GW (G0W0@PBE) run on 2H-SiC (P63mc), at 10 GPa finished: calculated smallest valence-to-conduction band gap at the same k-point = 5.099 eV [measured: SiC (3C, F-43m) at ambient pressure: smallest direct gap 5.8 eV (X5v-X1c critical point transition, assigned with band calculation, reflectivity)]
LAK run on rhombohedral ordered Zn0.5Cd0.5SnO3 (#146), uniaxially strained by +2.4% along [0001] finished: calculated smallest valence-to-conduction band gap at the same k-point = 1.979 eV
HSE06@PBE run on HfPtSi (F-43m), +2.4% biaxial strain in the (001) plane finished: calculated smallest valence-to-conduction band gap at the same k-point = 2.520 eV
PBE run on half-Heusler PtHfGe (#216), uniaxially strained by +2.4% along [001] finished: calculated smallest valence-to-conduction band gap at the same k-point = 1.188 eV
r2SCAN run on double perovskite Ba2MgWO6 (Fm-3m) finished: calculated smallest valence-to-conduction band gap at the same k-point = 3.331 eV
LDA run on rhombohedral ordered Ga0.25Al0.75Sb (#160) finished: calculated smallest valence-to-conduction band gap at the same k-point = 0.402 eV
HSE06@PBE run on orthorhombic PbMg7Se6Te2 (#38), uniaxially strained by -2.4% along [001] finished: calculated smallest valence-to-conduction band gap at the same k-point = 2.572 eV
PBE run on rhombohedral TaBiBa2O6 finished: calculated smallest valence-to-conduction band gap at the same k-point = 2.580 eV [measured: TaBiBa2O6 (R-3): band gap 3.2 eV (film, 40 nm, optical absorption)]
PBE run on cubic HfS2 (#227), -2% (111) biaxial strain finished: calculated smallest valence-to-conduction band gap at the same k-point = 0.507 eV
PBEsol run on periclase (MgO), shear strain of +1.5% between the [110] and [001] directions finished: calculated smallest valence-to-conduction band gap at the same k-point = 4.576 eV [measured: unstrained MgO (magnesia, Fm-3m): band gap 7.8 eV]
HSE06 run on orthorhombic ordered Sc0.75In0.25N (#65) finished: calculated smallest valence-to-conduction band gap at the same k-point = 1.858 eV
HSE06@PBE run on tetragonal Cd2MgSe3 (#119) finished: calculated smallest valence-to-conduction band gap at the same k-point = 2.024 eV